Calculated properties

Crystal, Symmetry, System, Method, Volume per atom [Å3/atom], measured
CaLa2Ga3, P4/mmm, uniaxially strained by +2.4% along [001], BEEF-vdW, 26.7, -
RuIr, P-3m1, "biaxial ε∥ = -3%, (0001) plane", r2SCAN, 13.4, -
Ga2S3, I41md, -, r2SCAN, 24.4, "Ga2S3 (Cc): volume = 21.34 Å³/atom (294 K, diffraction)"
Hf2Ta2CN, Cmmm, -, PET-OMAD-S (machine-learned potential), 14.5, -
YRuZn, Imma, -, r2SCAN, 17.9, -
K2PtCl4, P4/mmm, -, r2SCAN+rVV10, 28.0, volume = 29.23 Å³/atom (diffraction)
LaPd4In6, I-42m, -, r2SCAN, 22.3, -
skutterudite RhSb3, -, -, SCAN, 24.8, volume = 24.59 Å³/atom (diffraction)
AgAuSe, Cmcm, -, r2SCAN, 23.8, -
Tl2O, R-3m, uniaxially strained by -0.75% along [11-20], rev-vdW-DF2, 23.3, unstrained Tl2O (R-3m): volume = 22.51 Å³/atom (diffraction)
SrZrPd2, P4/mmm, -, rMS-RPBEl, 22.5, -
MoPdSe4, P21/c, -, HSE06, 19.2, -
WP3O9, Cc, -, r2SCAN+U, 13.3, -
NbRh2Zn, Fmmm, -, r2SCAN, 14.6, -
ruthenarsenite (RuAs), -, -, r2SCAN, 15.2, -
Pd5Si2, C2/c, -, r2SCAN, 14.7, -
Nb6CuP2, P-62m, -, r2SCAN, 16.0, -
NpO2, Fm-3m, -, r2SCAN-L, 13.4, volume = 13.37 Å³/atom (diffraction)
Fe2IrSi, Immm, -, r2SCAN, 12.3, -
NaSnH, Ama2, -, r2SCAN, 21.7, -
HgIn4As4Se, R3m, -, PBEsol, 28.4, -
InGeP, Cm, -, r2SCAN, 21.1, -
ZnSnSe, P3m1, -, r2SCAN+SOC, 22.5, -
Ba2Ca3Pd2, C2/m, -, r2SCAN, 35.2, -